DFT results

Task: estimate the r2SCAN result for a (100)-oriented tetragonal PtIr₈ surface in I4/mmm, tetragonal (12.2 Å thick).
Answer: surface energy 3.17 J/m2

Task: estimate the r2SCAN result for monoclinic NiZrHfS₄ in Cm, monoclinic (+2% (001) biaxial strain, out-of-plane dimension fixed).
Answer: lowest optical phonon at the zone centre (negative if imaginary) 92.07 cm⁻¹

Q: What does r2SCAN give for rhombohedral AuCa₂O₂Br in R-3m, rhombohedral (-4.5% (0001) biaxial strain, out-of-plane dimension fixed) (remark: without LO-TO splitting)?
A: The top optical phonon is 631 cm-1.

Task: estimate the r2SCAN result for hexagonal GaPtSr in P6₃/mmc, hexagonal.
Answer: phonon-limited resistivity at 300 K 20.8 μΩ cm

Task: estimate the PBE result for Ag2PdO2 in Immm.
Answer: lattice constant a 3.044 Å, lattice constant b 4.567 Å and lattice constant c 10.261 Å
Experimentally, Ag2PdO2 (Immm) has a = 3.008, b = 4.555, c = 9.898 Å (diffraction, on the paper's own axes).

Task: estimate the PBEsol result for a slab cut parallel to the (001) plane of AuPd₈Fe₂ (~12 Å thick, indexed on the ordered crystal's axes, outermost Pd replaced by Ni).
Answer: work function 4.55 eV

Task: estimate the r2SCAN result for Pt5Cu2Au in Pbam.
Answer: permittivity at 633 nm (ε1) -16 and permittivity at 633 nm (ε2) 21

Task: estimate the HSE06 result for Zn2TeSe in R3m.
Answer: theoretical band gap 1.55 eV
In experiments on ZnSe0.5Te0.5 (alloy, F-43m), the band gap is 2.12 eV.

Q: What does DD-r2SCANH give for tetragonal Li₂RbTeF in P4/mmm, tetragonal?
A: The theoretical band gap is 3.13 eV.

Q: What does r2SCAN give for cubic Cu₄IrTa in F-43m, cubic?
A: The bulk modulus is 234 GPa.

Task: estimate the r2SCAN+rVV10 result for RbRe2O2F9 in P2/c.
Answer: sizes of spin moments (with spin-orbit coupling, Re) 0.34 μB and net spin moment (with spin-orbit coupling) 0.98 μB per formula unit

Task: estimate the r2SCAN+rVV10 result for triclinic C₅H₆AgClN₄O₆ in P-1, triclinic.
Answer: energy above hull 538 meV/atom, cohesive energy 4.31 eV/atom and density 2.51 g/cm³